DFT results

MgCaGe (space group Pnma, No. 62)
functional: r2SCAN meta-GGA
lowest zone-center optical phonon frequency (negative if imaginary): 98.49 cm^-1
direction-averaged CLTE at 300 K: 15.16 ppm/°C
mean Gruneisen parameter ⟨γ⟩ (300 K): 1.390
constant-pressure heat capacity (Cp) at 300 K: 71.55 J/(mol K)
entropy at 298.15 K: 94.83 J/(mol K)

ZrRu2Ge (space group Fm-3m)
functional: DFT (PBEsol)
lowest zone-center optical phonon frequency (negative if imaginary): 176.8 cm^-1
direction-averaged CLTE at 300 K: 7.376 ppm/°C
mean Gruneisen parameter ⟨γ⟩ (300 K): 1.959
constant-pressure heat capacity (Cp) at 300 K: 94.60 J/(mol K)
entropy at 298.15 K: 119.72 J/(mol K)

NiCu2Pt (space group P4/mmm)
functional: DFT (PBEsol)
lowest zone-center optical phonon frequency (negative if imaginary): 142.2 cm^-1
direction-averaged CLTE at 300 K: 10.90 ppm/°C
mean Gruneisen parameter ⟨γ⟩ (300 K): 2.084
constant-pressure heat capacity (Cp) at 300 K: 98.80 J/(mol K)
entropy at 298.15 K: 132.88 J/(mol K)

AlWTaTi (space group F$\bar{4}$3m, No. 216)
functional: r2SCAN meta-GGA
lowest zone-center optical phonon frequency (negative if imaginary): 154.3 cm^-1
direction-averaged CLTE at 300 K: 6.216 ppm/°C
mean Gruneisen parameter ⟨γ⟩ (300 K): 1.510
constant-pressure heat capacity (Cp) at 300 K: 93.40 J/(mol K)
entropy at 298.15 K: 119.84 J/(mol K)

HfGeSe (space group P4/nmm)
functional: PET-OMAD-S (machine-learned potential)
lowest zone-center optical phonon frequency (negative if imaginary): 86.35 cm^-1
direction-averaged CLTE at 300 K: 10.12 ppm/°C
basal-plane linear expansion coefficient α$_⊥$ at 300 K: 10.65 ppm/°C
linear thermal expansivity along c at 300 K: 9.050 ppm/°C
mean Gruneisen parameter ⟨γ⟩ (300 K): 1.604
constant-pressure heat capacity (Cp) at 300 K: 72.30 J/(mol K)

cubic perovskite NbBaO$_3$, at 5 GPa
functional: DFT (PBEsol)
lowest zone-center optical phonon frequency (negative if imaginary): 142.2 cm^-1
direction-averaged CLTE at 300 K: 5.708 ppm/°C
mean Gruneisen parameter ⟨γ⟩ (300 K): 1.423
constant-pressure heat capacity (Cp) at 300 K: 101.40 J/(mol K)
entropy at 298.15 K: 106.00 J/(mol K)

ordered Zr$_{0.5}$Hf$_{0.5}$N (space group P$\bar{6}$m2, No. 187)
functional: PET-OMAD-S (machine-learned potential)
lowest zone-center optical phonon frequency (negative if imaginary): 151.4 cm^-1
direction-averaged CLTE at 300 K: 8.067 ppm/°C
basal-plane linear expansion coefficient α$_⊥$ at 300 K: 6.458 ppm/°C
linear thermal expansivity along c at 300 K: 11.28 ppm/°C
mean Gruneisen parameter ⟨γ⟩ (300 K): 2.032
constant-pressure heat capacity (Cp) at 300 K: 39.58 J/(mol K)

Ba2ScHfO6 (space group Fm-3m)
functional: DFT (PBEsol)
lowest zone-center optical phonon frequency (negative if imaginary): 65.59 cm^-1
direction-averaged CLTE at 300 K: 7.362 ppm/°C
mean Gruneisen parameter ⟨γ⟩ (300 K): 1.283
constant-pressure heat capacity (Cp) at 300 K: 218.3 J/(mol K)
entropy at 298.15 K: 271.5 J/(mol K)

tungsten digermanide (WGe$_2$) (space group I4/mmm, No. 139)
functional: r2SCAN meta-GGA
lowest zone-center optical phonon frequency (negative if imaginary): 168.5 cm^-1
direction-averaged CLTE at 300 K: 8.635 ppm/°C
basal-plane linear expansion coefficient α$_⊥$ at 300 K: 7.869 ppm/°C
linear thermal expansivity along c at 300 K: 10.17 ppm/°C
mean Gruneisen parameter ⟨γ⟩ (300 K): 1.902
constant-pressure heat capacity (Cp) at 300 K: 71.79 J/(mol K)

GaCdAsS (space group R3m, No. 160)
functional: DFT (PBEsol)
lowest zone-center optical phonon frequency (negative if imaginary): 49.25 cm^-1
direction-averaged CLTE at 300 K: 5.967 ppm/°C
basal-plane linear expansion coefficient α$_⊥$ at 300 K: 5.961 ppm/°C
linear thermal expansivity along c at 300 K: 5.979 ppm/°C
mean Gruneisen parameter ⟨γ⟩ (300 K): 0.713
constant-pressure heat capacity (Cp) at 300 K: 93.08 J/(mol K)

NiAs-type scandium monotelluride (ScTe)
functional: PET-OMAD-S (machine-learned potential)
lowest zone-center optical phonon frequency (negative if imaginary): 114.6 cm^-1
direction-averaged CLTE at 300 K: 10.77 ppm/°C
basal-plane linear expansion coefficient α$_⊥$ at 300 K: -12.93 ppm/°C
linear thermal expansivity along c at 300 K: 58.17 ppm/°C
mean Gruneisen parameter ⟨γ⟩ (300 K): 1.196
constant-pressure heat capacity (Cp) at 300 K: 48.24 J/(mol K)

RhRuHf$_2$ (space group Fm$\bar{3}$m, No. 225)
functional: DFT (PBEsol)
lowest zone-center optical phonon frequency (negative if imaginary): 149.2 cm^-1
direction-averaged CLTE at 300 K: 7.965 ppm/°C
mean Gruneisen parameter ⟨γ⟩ (300 K): 1.995
constant-pressure heat capacity (Cp) at 300 K: 99.76 J/(mol K)
entropy at 298.15 K: 154.32 J/(mol K)

Ge$_3$P$_4$ (space group P$\bar{4}$3m, No. 215)
functional: PET-OMAD-S (machine-learned potential)
lowest zone-center optical phonon frequency (negative if imaginary): 99.35 cm^-1
direction-averaged CLTE at 300 K: 14.62 ppm/°C
mean Gruneisen parameter ⟨γ⟩ (300 K): 1.441
constant-pressure heat capacity (Cp) at 300 K: 158.13 J/(mol K)
entropy at 298.15 K: 194.60 J/(mol K)

ordered Mg$_{0.8}$Cd$_{0.2}$Te (space group I$\bar{4}$m2, No. 119)
functional: r2SCAN meta-GGA
lowest zone-center optical phonon frequency (negative if imaginary): 34.25 cm^-1
mean Gruneisen parameter ⟨γ⟩ (300 K): 0.477
constant-pressure heat capacity (Cp) at 300 K: 47.36 J/(mol K)
entropy at 298.15 K: 80.70 J/(mol K)

cobalt ditelluride (CoTe$_2$) (space group Pnnm, No. 58)
functional: DFT (PBEsol)
lowest zone-center optical phonon frequency (negative if imaginary): 93.17 cm^-1
direction-averaged CLTE at 300 K: 9.416 ppm/°C
mean Gruneisen parameter ⟨γ⟩ (300 K): 1.488
constant-pressure heat capacity (Cp) at 300 K: 73.98 J/(mol K)
entropy at 298.15 K: 108.03 J/(mol K)
observed: heat capacity 75.24 J/(mol K) (298.15 K, adiabatic-shield calorimetry), standard entropy 114.5 J/(mol K) (298.15 K, adiabatic-shield calorimetry from 5 K)

RuSr$_2$H$_6$ (space group Fm$\bar{3}$m, No. 225)
functional: PET-OMAD-S (machine-learned potential)
lowest zone-center optical phonon frequency (negative if imaginary): 130.0 cm^-1
direction-averaged CLTE at 300 K: 17.11 ppm/°C
mean Gruneisen parameter ⟨γ⟩ (300 K): 1.381
constant-pressure heat capacity (Cp) at 300 K: 117.09 J/(mol K)
entropy at 298.15 K: 133.56 J/(mol K)

IrRu (space group P4/mmm, No. 123)
functional: DFT-LDA
lowest zone-center optical phonon frequency (negative if imaginary): 159.4 cm^-1
direction-averaged CLTE at 300 K: 6.151 ppm/°C
basal-plane linear expansion coefficient α$_⊥$ at 300 K: 5.802 ppm/°C
linear thermal expansivity along c at 300 K: 6.848 ppm/°C
mean Gruneisen parameter ⟨γ⟩ (300 K): 2.428
constant-pressure heat capacity (Cp) at 300 K: 49.00 J/(mol K)

PbSi$_4$C$_5$ (space group I$\bar{4}$, No. 82)
functional: r2SCAN meta-GGA
lowest zone-center optical phonon frequency (negative if imaginary): 190.2 cm^-1
direction-averaged CLTE at 300 K: 2.929 ppm/°C
mean Gruneisen parameter ⟨γ⟩ (300 K): 0.821
constant-pressure heat capacity (Cp) at 300 K: 147.8 J/(mol K)
entropy at 298.15 K: 112.4 J/(mol K)

BiScO$_4$ (space group Cmmm, No. 65)
functional: r2SCAN meta-GGA
lowest zone-center optical phonon frequency (negative if imaginary): 104.5 cm^-1
direction-averaged CLTE at 300 K: 3.965 ppm/°C
mean Gruneisen parameter ⟨γ⟩ (300 K): 0.771
constant-pressure heat capacity (Cp) at 300 K: 116.94 J/(mol K)
entropy at 298.15 K: 117.78 J/(mol K)

YCu4In (space group F-43m)
functional: PET-OMAD-S (machine-learned potential)
lowest zone-center optical phonon frequency (negative if imaginary): 101.3 cm^-1
direction-averaged CLTE at 300 K: 17.38 ppm/°C
mean Gruneisen parameter ⟨γ⟩ (300 K): 2.053
constant-pressure heat capacity (Cp) at 300 K: 148.20 J/(mol K)
entropy at 298.15 K: 219.72 J/(mol K)

In$_2$SrH$_2$ (space group P$\bar{3}$m1, No. 164)
functional: PET-OMAD-S (machine-learned potential)
lowest zone-center optical phonon frequency (negative if imaginary): 75.02 cm^-1
direction-averaged CLTE at 300 K: 13.38 ppm/°C
mean Gruneisen parameter ⟨γ⟩ (300 K): 0.840
constant-pressure heat capacity (Cp) at 300 K: 96.70 J/(mol K)
entropy at 298.15 K: 154.55 J/(mol K)

TiSi$_4$C$_5$ (space group I$\bar{4}$, No. 82)
functional: r2SCAN meta-GGA
lowest zone-center optical phonon frequency (negative if imaginary): 297.8 cm^-1
direction-averaged CLTE at 300 K: 2.434 ppm/°C
mean Gruneisen parameter ⟨γ⟩ (300 K): 0.701
constant-pressure heat capacity (Cp) at 300 K: 144.9 J/(mol K)
entropy at 298.15 K: 97.38 J/(mol K)

GaAg$_3$ (space group P$\bar{6}$m2, No. 187)
functional: r2SCAN meta-GGA
lowest zone-center optical phonon frequency (negative if imaginary): 48.03 cm^-1
direction-averaged CLTE at 300 K: 21.68 ppm/°C
basal-plane linear expansion coefficient α$_⊥$ at 300 K: 22.95 ppm/°C
linear thermal expansivity along c at 300 K: 19.14 ppm/°C
mean Gruneisen parameter ⟨γ⟩ (300 K): 2.662
constant-pressure heat capacity (Cp) at 300 K: 103.24 J/(mol K)

NbSnK$_2$O$_6$ (space group Fm$\bar{3}$m, No. 225)
functional: r2SCAN meta-GGA
lowest zone-center optical phonon frequency (negative if imaginary): 160.0 cm^-1
direction-averaged CLTE at 300 K: 6.261 ppm/°C
mean Gruneisen parameter ⟨γ⟩ (300 K): 1.183
constant-pressure heat capacity (Cp) at 300 K: 209.7 J/(mol K)
entropy at 298.15 K: 219.1 J/(mol K)

In$_2$Al$_2$AsBi$_3$ (space group P$\bar{4}$m2, No. 115)
functional: PET-OMAD-S (machine-learned potential)
lowest zone-center optical phonon frequency (negative if imaginary): 27.66 cm^-1
direction-averaged CLTE at 300 K: 5.699 ppm/°C
mean Gruneisen parameter ⟨γ⟩ (300 K): 0.596
constant-pressure heat capacity (Cp) at 300 K: 190.64 J/(mol K)
entropy at 298.15 K: 344.72 J/(mol K)

ZrO2 (space group P42/nmc), at 15 GPa
functional: DFT (PBEsol)
lowest zone-center optical phonon frequency (negative if imaginary): 159.1 cm^-1
direction-averaged CLTE at 300 K: 6.527 ppm/°C
basal-plane linear expansion coefficient α$_⊥$ at 300 K: 6.198 ppm/°C
linear thermal expansivity along c at 300 K: 7.183 ppm/°C
mean Gruneisen parameter ⟨γ⟩ (300 K): 1.779
constant-pressure heat capacity (Cp) at 300 K: 54.96 J/(mol K)
observed: ZrO2 (tetragonal (Y-TZP), P42/nmc) at ambient pressure: linear thermal expansion coefficient 10 10⁻⁶/K (ceramic, yttria-stabilised); ZrO2 (tetragonal, P42/nmc) at ambient pressure: linear thermal expansion coefficient 10 10⁻⁶/K (ceramic, yttria-stabilised (Y-TZP)), linear thermal expansion coefficient 11.4 10⁻⁶/K (along c, yttria-stabilised), heat capacity 51.6 J/(mol K) (ceramic, 298 K)

scandium(III) telluride (Sc$_2$Te$_3$) (space group R$\bar{3}$c, No. 167)
functional: DFT (PBEsol)
lowest zone-center optical phonon frequency (negative if imaginary): 54.72 cm^-1
direction-averaged CLTE at 300 K: 10.40 ppm/°C
mean Gruneisen parameter ⟨γ⟩ (300 K): 1.180
constant-pressure heat capacity (Cp) at 300 K: 121.15 J/(mol K)
entropy at 298.15 K: 202.60 J/(mol K)

ordered Ga$_{0.25}$In$_{0.5}$Al$_{0.25}$N (space group I$\bar{4}$, No. 82)
functional: DFT (PBEsol)
lowest zone-center optical phonon frequency (negative if imaginary): 142.0 cm^-1
direction-averaged CLTE at 300 K: 3.706 ppm/°C
mean Gruneisen parameter ⟨γ⟩ (300 K): 0.782
constant-pressure heat capacity (Cp) at 300 K: 36.36 J/(mol K)
entropy at 298.15 K: 35.68 J/(mol K)

Al$_2$BSb$_3$ (space group I$\bar{4}$m2, No. 119)
functional: DFT (PBEsol)
lowest zone-center optical phonon frequency (negative if imaginary): 53.18 cm^-1
direction-averaged CLTE at 300 K: 4.656 ppm/°C
mean Gruneisen parameter ⟨γ⟩ (300 K): 0.622
constant-pressure heat capacity (Cp) at 300 K: 132.00 J/(mol K)
entropy at 298.15 K: 180.48 J/(mol K)

Pt$_2$Nb (space group I4/mmm, No. 139)
functional: DFT (PBEsol)
lowest zone-center optical phonon frequency (negative if imaginary): 112.1 cm^-1
direction-averaged CLTE at 300 K: 8.703 ppm/°C
basal-plane linear expansion coefficient α$_⊥$ at 300 K: 8.851 ppm/°C
linear thermal expansivity along c at 300 K: 8.406 ppm/°C
mean Gruneisen parameter ⟨γ⟩ (300 K): 2.709
constant-pressure heat capacity (Cp) at 300 K: 74.73 J/(mol K)

CdPbSeTe (space group R3m, No. 160)
functional: PET-OMAD-S (machine-learned potential)
lowest zone-center optical phonon frequency (negative if imaginary): 63.26 cm^-1
direction-averaged CLTE at 300 K: 32.53 ppm/°C
mean Gruneisen parameter ⟨γ⟩ (300 K): 3.327
constant-pressure heat capacity (Cp) at 300 K: 107.88 J/(mol K)
entropy at 298.15 K: 201.20 J/(mol K)

RhTiSi (space group Pnma, No. 62)
functional: r2SCAN meta-GGA
lowest zone-center optical phonon frequency (negative if imaginary): 115.7 cm^-1
direction-averaged CLTE at 300 K: 7.715 ppm/°C
mean Gruneisen parameter ⟨γ⟩ (300 K): 1.785
constant-pressure heat capacity (Cp) at 300 K: 68.58 J/(mol K)
entropy at 298.15 K: 77.55 J/(mol K)